DFT results

Calculations on SnI4O12 in #2 with r2SCAN+rVV10 yield an average volume per atom of 15.3 Å³ per atom. Measurements on it find a volume of 15.65 Å³/atom (296 K, diffraction).